Laboratory data

LaBO3 (Pnma, Z = 4, 296 K, diffraction) by measurement -> volume of the unit cell 247.8 Å³, or 12.39 Å³ per atom
V3Si (A15, Pm-3n, 8 atoms per cell) by measurement -> volume of the unit cell 105.6 Å³, or 13.20 Å³ per atom
HoCrWO6 (polar orthorhombic, ordered Cr/W, Pna21, Z = 4, 300 K, Pna2_1 setting, neutron powder diffraction) by measurement -> volume of the unit cell 410.6 Å³, or 11.40 Å³ per atom
CeB2Rh2C (I4/mmm, Z = 2) by measurement -> volume of the unit cell 150.3 Å³, or 12.52 Å³ per atom
RbFeH4Cl3O2 (Pcca, 44 atoms per cell, diffraction) by measurement -> volume of the unit cell 682 Å³, or 15.50 Å³ per atom
Ba2MnMoO6 (rock-salt-ordered double perovskite, Fm-3m, Z = 4) by measurement -> volume of the unit cell 547.7 Å³, or 13.69 Å³ per atom
ScBO3 (calcite type, R-3c, hexagonal axes, Z = 6) by measurement -> volume of the unit cell 298.4 Å³, or 9.95 Å³ per atom
In (tetragonal, I4/mmm, 2 atoms per cell) by measurement -> volume of the unit cell 52.28 Å³, or 26.14 Å³ per atom